COS (R3m, #160), under 6 GPa pressure by HSE06+BSE => electron–hole binding energy of the lowest direct excitonic state 2.221 eV, energy of the first bright exciton 3.401 eV, index of refraction n at a wavelength of 589 nm accounting for electron-hole attraction 2.057; vs measured: COS (R3m): refractive index = 1.574 (film, at 670 nm, 50 K, two-angle laser interferometry)
TlCr₃S₅ (C2/m, #12) by r²SCAN => effective density of states at the valence band edge at 300 K 2e+19 cm^-3, E(VB) − E(VB−1) in the spin channel of the valence-band maximum 0.40 eV, absolute energy difference between the majority- and minority-spin VBMs 0.44 eV
RuIr₂ (P3̄m1, #164) by r²SCAN => interband contribution to ε2 at 0.5 eV 128, interband contribution to ε2 at 0.75 eV 78, interband contribution to ε2 at 1 eV 58, interband contribution to ε2 at 1.25 eV 47, interband contribution to ε2 at 1.5 eV 46, interband contribution to ε2 at 2 eV 40
PbZnTe2 (I-42d) by evGW0@r2SCAN => calculated direct gap Eg,dir 1.717 eV